SeO<sub>2</sub> (P2<sub>1</sub>2<sub>1</sub>2<sub>1</sub>, orthorhombic), at p = 2 GPa by rev-vdW-DF2 => volume per atom 13 Å³/atom [measured: SeO2 (P42/mbc) at ambient pressure: volume = 14.75 Å³/atom (286 K, diffraction)]
Ca<sub>2</sub>Co<sub>3</sub>PdGe<sub>2</sub>P<sub>2</sub> (C2, monoclinic) by PBEsol => ΔH<sub>f</sub> -0.7 eV/atom
amorphous Si46Sr25B22Mg7 oxynitride with 42% N by r2SCAN (remark: a learned potential made the glass) => static k value 8.787
Au<sub>2</sub>ZrAl (P4/mmm, tetragonal) by r²SCAN+D3(BJ) => ΔH<sub>f</sub> -0.5 eV/atom
MgGa<sub>4</sub>O<sub>7</sub> (C2/c, monoclinic), Mg<sub>Ga</sub> defect, 8f (0.12, 0.44, 0.71) by r²SCAN with HSE06 band edges => E<sub>ZPL</sub> (electron capture, initial charge 0) 2.81 eV, E<sub>rel</sub> (e⁻ capture at q = 0) 1.19 eV, ⟨ħω⟩ (e⁻ capture, initial q = 0) 58 meV, lower-bound estimate of the Huang–Rhys parameter S for electron trapping in charge state 0 20.6, classical energy barrier to non-radiative electron capture by the defect in charge state 0 0.55 eV, PL peak position for radiative electron capture by the 0 charge state 1.61 eV
CdSnTeO<sub>6</sub> (P312, trigonal), cell parameters taken from CdGeTeO<sub>6</sub> by r2SCAN => lowest q = 0 optical phonon frequency ν<sub>opt</sub> (minus sign if imaginary) 99.96 cm⁻¹
Mn3Al2Si (C2/m) by r2SCAN => computed band gap 0.0 eV
K3Y2US6 (#12) by r²SCAN+rVV10 => μ_U 2.60 Bohr magnetons
MgTiF6 (Fm-3m) by MGGAC (remark: doubtful) => directionally averaged hole effective mass (harmonic mean) 3.128 m0
Ga4AlAs3Sb2 (Imm2) by vdW-DF-cx (remark: doubtful: it includes the strain energy of another functional's geometry) => ΔH<sub>f</sub> -0.2 eV/atom
Cs<sub>3</sub>TlHg<sub>2</sub>Br<sub>8</sub> (P-3m1, trigonal) by r²SCAN+rVV10 => m<sub>h</sub>* (ab plane) 1.1 m0, effective hole mass along the crystallographic c axis 2.9 m0
V<sub>2</sub>Fe<sub>3</sub>Ge<sub>2</sub> (R3m, rhombohedral), 300 K by r2SCAN => heat-carrier mean free path (median) 47 nm, v<sub>median</sub> of heat-carrying phonons 3.6 km/s, τ<sub>median</sub> of heat-conducting phonons 12 ps
Y<sub>3</sub>NTe<sub>3</sub> (P2<sub>1</sub>/c, monoclinic) by r²SCAN with spin–orbit coupling => undoped Seebeck coefficient at 900 K 345 uV/K
Mg<sub>2</sub>TeSe (I-42d, tetragonal), Te<sub>Se</sub> defect, under the most favorable growth conditions for the defect by r²SCAN+rVV10 with HSE06 band edges => formation energy (charge +1, Fermi level at VBM) -0.23 eV, formation energy (charge 0, Fermi level at VBM) -0.01 eV, formation energy (charge -1, Fermi level at VBM) 3.88 eV
B2 InLa by HSE06 => computed band gap 0.0 eV
Rh(111) on In2O3(0001) (corundum structure) by r²SCAN+rVV10 (remark: this method failed a lab check: a work of adhesion's change between two substrates) => work of separation 1.44 J m⁻², work of adhesion (limited to the metal's work of cohesion) 1.44 J m⁻², θ<sub>c</sub> 117 deg